Computed values

At the r²SCAN+rVV10 level, C$_{8}$H$_{11}$BO$_{4}$ (space group #2) shows an electron mass (at 16° from [111]) of 1.9 m_e, an electron mass (at 3° from [10−1]) of 4.0 m_e and an electron mass (at 17° from b) of 14 m_e. According to LDA, a (11-20) slab of LaSeF (space group #194) (6.3 Å thick film) has a calculated band gap of 1.8 eV. Experiment gives bulk LaSeF (P63/mmc) a band gap of 2.81 eV (powder, diffuse reflectance). At the r²SCAN level, BiSc$_{6}$P$_{2}$S$_{3}$ (space group #12) shows an electrons per atom (filled shells, P 3p) of 4.1, a band centre from the Fermi level (filled shells, P 3p) of -3.56 eV, an electrons per atom (filled shells, S 3p) of 4.8 and a band centre from the Fermi level (filled shells, S 3p) of -5.21 eV. At the r²SCAN level, ZnCo (space group #11) shows a magnetic moment of 0.0 μB/atom. According to MACE-MPA-0 (machine-learned potential), Cu$_{2}$Ba (space group #191) has a bulk modulus of 36 GPa. According to r²SCAN, TaKSiS$_{5}$ (space group #2) has an electron density of states mass of 1.5 m_e, an effective density of conduction states at 300 K of 4.5e+19 per cm³, a distance to the next conduction band of 0.89 eV, a hole mass of 1.2 m_e, a hole density of states mass of 3.4 m_e and an effective density of valence states at 300 K of 1.6e+20 per cm³. At the HSE level, Be$_{2}$LaLiH$_{8}$ (space group #147) shows a calculated band gap of 4.3 eV. At the r²SCAN+rVV10 level, CaSrSb (space group #139) shows an electron mass (in the ab plane) of 0.50 m_e and an electron mass (along c) of 0.90 m_e. According to r²SCAN, HgPt$_{6}$Mg$_{5}$ (space group #123) has a volume of 16 Å³/atom. According to r²SCAN, Pd$_{6}$SiSb$_{2}$ (space group #189) has an interband ε2 (0.5 eV) of 33, an interband ε2 (0.75 eV) of 49, an interband ε2 (1 eV) of 33, an interband ε2 (1.25 eV) of 27, an interband ε2 (1.5 eV) of 21 and an interband ε2 (2 eV) of 27. At the r²SCAN level, BaAs$_{2}$ (space group #7) shows a bulk modulus of 29 GPa. At the r²SCAN level, LiScW2O8 (space group C2/c) shows a volume of 11 Å³/atom. According to r²SCANh, Sn$_{2}$TiO$_{4}$ (space group #135) (remark: with spin-orbit coupling) has an energy above competing phases of 42 meV/atom. According to r²SCAN+rVV10, rocksalt SrO (space group #225) has a shear modulus of 61 GPa and a Young's modulus of 152 GPa. In experiments on it, the shear modulus is 59 GPa (rocksalt) and the Young's modulus is 143 GPa (cubic, 293 K, polycrystal average from single-crystal data). According to HSE06+D3, a sheet of AsP$_{5}$ (space group #8) (N = 2 layers) has a cleavage energy of 0.3 J/m2. According to M06-SX, CsCl-type AlIr (biaxial ε$_{∥}$ = +1.5%, (110) plane) has a calculated band gap of 0.0 eV. At the CHGNet 0.3.0 (machine-learned potential) level, SnGa$_{2}$Ni$_{2}$ (space group #164) (biaxial ε$_{∥}$ = -4.5%, (0001) plane) shows a volume of 16 Å³/atom. At the HSE12 level, Ti$_{2}$Zr$_{3}$VN$_{6}$ (space group #164) (at the lattice parameters of HfZr$_{3}$Ti$_{2}$N$_{6}$) shows a density of states within about 0.4 eV of the Fermi level of 0.349 states/eV per atom. According to r²SCAN+rVV10, Sr$_{2}$(C$_{2}$HO$_{4}$)$_{2}$(C$_{2}$O$_{4}$)·2H$_{2}$O (space group #14) has an electrons per atom (filled shells, H 1s) of 0.4, a band centre from the valence band top (filled shells, H 1s) of -7.25 eV, an electrons per atom (filled shells, C 2p) of 1.8, a band centre from the valence band top (filled shells, C 2p) of -6.21 eV, an electrons per atom (filled shells, O 2p) of 4.7 and a band centre from the valence band top (filled shells, O 2p) of -3.48 eV. At the r²SCAN level, ZrCuGe2 (space group P4/nmm) shows a resistivity at 300 K (a) of 20 μΩ cm and a resistivity at 300 K (c) of 41 μΩ cm. At the GGA-PBEsol level, Cu3PtCd8 (space group Pm-3m) shows a volume of 20 Å³/atom. At the r²SCAN+D4 level, a (11-20) slab of SrHOI (space group #186) (10.5 Å thick film) shows a surface electron affinity of 1.6 eV. According to LDA, LiOsF6 (space group R-3) (remark: doubtful: it relaxed to a cell whose proportions differ from the given one's by over 8%) has a magnetic moment of 0.4 μB/atom. According to r²SCAN+rVV10, TlBiO4 (space group Cmmm) (remark: doubtful: the cells may differ in a second way, such as a distortion that only some of them made, so their differences needn't come from the stated change) has a volume of 14 Å³/atom. At the r²SCAN level, In$_{4}$Rh$_{2}$Sc$_{3}$ (space group #174) shows an electrons per atom (filled shells, In 5p) of 2.3 and a band centre from the Fermi level (filled shells, In 5p) of -2.78 eV. At the r²SCAN level, MnFe4Si3 (space group Amm2) shows a field gradient Vzz (Mn) of 1.27 ×10²¹ V/m², a field gradient's asymmetry (Mn) of 0.59, a quadrupole coupling size (Mn) of 10.1 MHz and a highest NQR line (Mn) of 2.87 MHz. According to HSE, GaZr (space group #123) has a calculated band gap of 0.0 eV. At the r²SCAN level, Sm$_{2}$C$_{3}$N$_{6}$ (space group #12) shows a formation energy of -0.9 eV/atom. According to GGA-PBEsol, AlSnCsF$_{6}$ (space group #1) has a bulk modulus of 21 GPa. According to r²SCAN, Ac3Cu2RuO9 (space group C2/m) has a nearest neighbours (Ru–O) of 1.94 Å, a nearest neighbours (Cu–O) of 1.95 Å and a nearest neighbours (Ac–O) of 2.67 Å. At the GGA-PBEsol level, CuNi (space group #156) (at 2 GPa) shows a lattice constant a of 2.468 Å, a lattice constant c of 8.129 Å, a density of 9.469 g/cm³ and a mean distance to the nearest neighbour of 2.451 Å. At the TASK level, AlZn$_{2}$O$_{2}$N (space group #36) shows a calculated excess of the least direct gap over the band gap in TASK of 0.00 eV.